Calculated properties

Crystal & Symmetry & System & Theory & Calculated VBM–CBM gap [eV] & experimental value \\
\hline
RhNi$_{3}$Se$_{8}$ & P$\bar{3}$m1, trigonal & ultrathin sheet, 2 layers & HSE06+D3(BJ) & 0.00 & - \\
CdMgZnTe$_{3}$ & Cc, monoclinic & - & GW (G0W0 from r²SCAN) & 2.59 & - \\
phi-AgIn$_{2}$ & - & - & PBEsol+SOC & 0.00 & band gap = 0 eV (C16, a metal, no gap) \\
BaPb$_{4}$SnS$_{6}$ & C2/m, monoclinic & - & WC & 0.78 & - \\
Zr$_{4}$SnN$_{3}$ & P6$_{3}$/mmc, hexagonal & - & HSE06 & 0.00 & - \\
Ba$_{5}$SnBi$_{2}$ & Pnma, orthorhombic & - & HSE06 & 0.75 & - \\
Cu4Ga4SeSTe6 & Pm & - & LDA & 0.00 & - \\
wurtzite-derived Mg$_{2}$PN$_{3}$ & - & +0.75% uniaxial strain along [001] & RS-DDH & 5.75 & unstrained Mg2PN3 (Cmc21): optical gap = 5.0 eV (at an unstated temperature, by diffuse reflectance spectroscopy) \\
YPdTeO6 & P-31c & - & HSE06 & 2.15 & - \\
TiIrGe & P$\bar{6}$m2, hexagonal & - & r²SCAN & 0.00 & TiIrGe (Pnma): band gap = 0 eV (a metal, no gap) \\
PtAuAgZn (110) & P4mm, tetragonal & 8.1 Å film & HSE06 & 0.00 & - \\
Li2CdTiO4 & I-4 & - & DD-r²SCANH & 5.98 & - \\
Y$_{5}$PTe$_{4}$ & I4/mmm, tetragonal & - & HSE06 & 0.00 & - \\
Pd$_{2}$Ag$_{3}$ & R$\bar{3}$m, rhombohedral & - & PBEsol & 0.00 & - \\
CrFe$_{3}$Ni$_{6}$ & P2$_{1}$/m, monoclinic & - & r²SCAN & 0.00 & - \\
BeSiS3 & C2221 & - & HSE06 & 3.67 & - \\